r2SCAN meta-GGA predicts that orthorhombic TaRu3P2 (Pmc21) has a mean atomic volume of 13.6 Å^3/atom.

SevenNet-0 (machine-learned potential) predicts that V (Fddd) (remark: doubtful: it relaxed to a cell whose proportions differ from the given one's by over 8%) has a mean atomic volume of 13.4 Å^3/atom. In experiments on V (Im-3m), the volume is 13.85 Å³/atom (300 K, diffraction).

optB86b-vdW gives trigonal PbB2S3F2 (P31m) a mean atomic volume of 16.6 Å^3/atom.

r2SCAN meta-GGA predicts that monoclinic Zr4Sb2O11 (Cc) (no spin) has a mean atomic volume of 12.9 Å^3/atom.

PET-OMat-S (machine-learned potential) predicts that LaGe3 (P63/mmc) has a mean atomic volume of 22.4 Å^3/atom.

r2SCAN+rVV10 gives triclinic NaZn2(SO3)2(OH)·H2O (P-1) a mean atomic volume of 10.8 Å^3/atom.

LAK predicts that hexagonal Hf2GaO (P63/mmc) has a mean atomic volume of 15.6 Å^3/atom.

PET-OMat-S (machine-learned potential) gives trigonal Ga5AlAs4Sb2 (P3m1) (+1.2% biaxial strain in the (0001) plane) a mean atomic volume of 26.3 Å^3/atom.